Compound; Space group; Case; Method; Result; experiment
TiZrSe4; P-3m1; -; HSE06+D3(BJ); volume 22 A^3/atom; TiZrSe4 (P2/m): volume = 23.13 Å³/atom (diffraction)
La2Pd4ZnAl3; C222; Tl_Al (4-fold site), substituted fraction x = 1/9; r2SCAN meta-GGA; "a-axis lattice constant 6.092 angstrom; cell length b 6.498 angstrom; cell parameter along the c axis 10.09 angstrom; average nearest-neighbor distance at the 4-coordinate dopant site 2.777 angstrom; change in cell volume per atom 1.507 %"; -
Hf2PN; P63/mmc; -; r2SCAN meta-GGA; formation energy per atom -1.6 eV/atom; -
NaYIn4S8; R3m; -; r2SCAN meta-GGA; "ΔE_hull 51 meV/atom; crystal binding energy relative to isolated atoms 3.85 eV/atom; calculated density 4.06 g/cc"; -
In5BiS2Se2Te5; Cm; -; HSE06+D3(BJ); theoretical band gap E_g 0.8 eV; -
Tl2Mn2O7; Fd-3m; at 300 K; r²SCAN+U; "size of cubic forces relative to harmonic forces in per cent for classical thermal motion 13; four-phonon scattering as a percentage of all scattering of heat-carrying phonons 14; percentage contribution of tunneling to thermal conductivity 21"; -
YMgAuZn; F-43m; -; r2SCAN meta-GGA; "spectral reflectance R(λ) at 450 nm 48 %; spectral reflectance R(λ) at 550 nm 39 %; spectral reflectance R(λ) at 633 nm 55 %; spectral reflectance R(λ) at 650 nm 57 %"; -
Na2LiPuBr6; R3; -; r²SCAN+rVV10 shifted to the HSE06 gap; "refractive index in the long-wavelength limit 1.72; optical permittivity ε_opt 2.96; optical constant n at 589 nm 1.74; Δn (long-wavelength limit) 0.006; birefringence value (Δn) at λ = 589 nm 0.007; Abbe number 42"; -
Hf2IrGe2; C2/m; -; r2SCAN meta-GGA; "⟨V_Bader⟩(Hf) 14.4 Å^3; ⟨V_Bader⟩(Ir) 22.1 Å^3; ⟨V_Bader⟩(Ge) 18.7 Å^3"; -
CoAl3; Pnma; -; r2SCAN meta-GGA; "plasma energy 2.73 eV; rms electron group velocity at E_F 4.07 ×10⁵ m/s; resistivity–mean free path product (ρλ) 28.6 ×10⁻¹⁶ Ω m²; ħω_p,min 2.46 eV; largest principal plasma frequency 3.02 eV; ρλ along the most favorable axis 24.1 ×10⁻¹⁶ Ω m²"; -
YSc4N5(100) surface; I4/m; 14.4 Å thick film; HSE06 hybrid DFT; theoretical band gap E_g 1.2 eV; -
Sc2ZnSb; Amm2; -; r2SCAN meta-GGA; "zz component of the Zn electric-field-gradient tensor in its principal axis system 2.25 ×10²¹ V/m²; Zn quadrupolar asymmetry parameter η_Q 0.99; magnitude of the Zn quadrupole coupling constant 6.65 MHz; highest Zn NQR frequency 1.76 MHz; zz component of the Sb electric-field-gradient tensor in its principal axis system -7.63 ×10²¹ V/m²; Sb quadrupolar asymmetry parameter η_Q 0.71"; -
Au2GeSe3; Cmc21; +0.75% biaxial strain in the (100) plane; r²SCAN+D3(BJ); "a-axis lattice constant 11.62 angstrom; cell length b 8.296 angstrom; cell parameter along the c axis 6.401 angstrom; calculated density 7.570 g/cc; mean nearest-neighbour distance 2.392 angstrom; d_min(Au–first shell) 2.435 angstrom"; -
MnFe2TiO6; Pna21; -; r²SCAN+U with independent particles and r²SCAN+U's gap, where absorption reaches 1 per μm; optical absorption edge taken at α = 1 μm⁻¹ 2.02 eV; -
RbSr(CO3)F; P-6m2; hole carriers; HSE06 + SOC; "absolute Seebeck coefficient S(T = 300 K) at doping level N = 1e+18 cm⁻³ 662 μV/K; absolute Seebeck coefficient S(T = 300 K) at doping level N = 1e+19 cm⁻³ 464 μV/K; absolute Seebeck coefficient S(T = 300 K) at doping level N = 1e+20 cm⁻³ 265 μV/K; absolute Seebeck coefficient S(T = 300 K) at doping level N = 1e+21 cm⁻³ 79 μV/K"; -
Ce5ZrN6; C2/m; -; r2SCAN meta-GGA; volume 15 A^3/atom; -
Ti8B16H; P-6m2; -; r2SCAN meta-GGA; magnetization M 0.0 μ_B/atom; -
SrCuO2; Cmmm; -; r2SCAN meta-GGA; formation energy per atom -1.8 eV/atom; -
Pd2Al3O7; P3; -; r2SCAN meta-GGA; volume 10 A^3/atom; -
Na2ScCrF8; Cmmm; -; r²SCAN+U shifted to the HSE06 gap; "direct absorption edge (α = 1 μm⁻¹) 7.06 eV; theoretical absorption onset relative to the band gap 1.67 eV; direct absorption edge (α = 10 μm⁻¹) 8.61 eV; optical absorption coefficient for vertical transitions at a wavelength of 589 nm 0.00 per μm; ideal solar conversion efficiency of a 0.5 micron thick PV cell without phonon-assisted absorption 0.0 %"; -
pucherite (BiVO4); -; -; DFT (PBEsol); formation energy per atom -2.0 eV/atom; -
V2MoMnB4; Pmm2; -; r2SCAN meta-GGA; "magnitude of the Mn quadrupole coupling constant 19.4 MHz; highest Mn NQR frequency 5.42 MHz"; -
CaPdGe; Pnma; -; r2SCAN meta-GGA; "CIE L* 71; a* 21; b* coordinate in CIELAB colour space 4; chroma C* 21"; -
EuRu2Si2; I4/mmm; -; r2SCAN meta-GGA; "Eu c-axis RMS displacement at 298 K 0.076 angstrom; square root of the mean-square displacement (MSD) of Eu along an axis normal to c at 298 K 0.080 angstrom; Ru c-axis RMS displacement at 298 K 0.070 angstrom; square root of the mean-square displacement (MSD) of Ru along an axis normal to c at 298 K 0.056 angstrom; Si c-axis RMS displacement at 298 K 0.080 angstrom; square root of the mean-square displacement (MSD) of Si along an axis normal to c at 298 K 0.065 angstrom"; -